Simulation summary

w-boron nitride, +2% biaxial strain in the (10-10) plane; PBEsol (remark: without LO-TO splitting); highest Γ-point phonon frequency: 1092 cm^-1 [observed: unstrained BN (hexagonal, AA' stacking, P63/mmc): highest zone-centre phonon = 1366 cm⁻¹ (Raman spectroscopy)]
Ca4MgSi2N6 in Fddd; r²SCAN (remark: without LO-TO splitting); highest Γ-point phonon frequency: 939 cm^-1
4H-gold; PET-OMAD-S (machine-learned potential) (remark: without LO-TO splitting); highest Γ-point phonon frequency: 145 cm^-1
InAl<sub>2</sub>NAs<sub>2</sub> in I-4m2, No. 119; PBEsol (remark: without LO-TO splitting); highest Γ-point phonon frequency: 433 cm^-1
ilmenite-type magnesium metagermanate in R-3, No. 148, at 8 GPa; PET-OMAD-S (machine-learned potential) (remark: without LO-TO splitting); highest Γ-point phonon frequency: 725 cm^-1 [observed: MgGeO3 (R-3) at ambient pressure: highest zone-centre phonon = 722 cm⁻¹ (powder, Raman and infrared spectroscopy)]
hcp nickel, -1.6% biaxial strain in the (11-20) plane; CHGNet 0.3.0 (machine-learned potential) (remark: without LO-TO splitting); highest Γ-point phonon frequency: 324 cm^-1
Rb<sub>5</sub>K<sub>7</sub>Se<sub>6</sub> in Amm2, No. 38; r2SCAN+rVV10 (remark: without LO-TO splitting); highest Γ-point phonon frequency: 164 cm^-1
beta-brass (CuZn) in Pm-3m, +2% biaxial strain in the (111) plane; PBEsol (remark: without LO-TO splitting); highest Γ-point phonon frequency: 218 cm^-1
TaVC in P3m1; PET-OMat-S (machine-learned potential) (remark: without LO-TO splitting); highest Γ-point phonon frequency: 628 cm^-1
Al2BAs3 in P3m1, +2.4% shear strain between [1-100] and [0001]; PBEsol (remark: without LO-TO splitting); highest Γ-point phonon frequency: 629 cm^-1
GeSi<sub>2</sub> in I-4m2, No. 119; PBEsol (remark: without LO-TO splitting); highest Γ-point phonon frequency: 478 cm^-1
potassium lanthanum sulfide (KLaS<sub>2</sub>) in R-3m, No. 166; PBEsol (remark: without LO-TO splitting); highest Γ-point phonon frequency: 239 cm^-1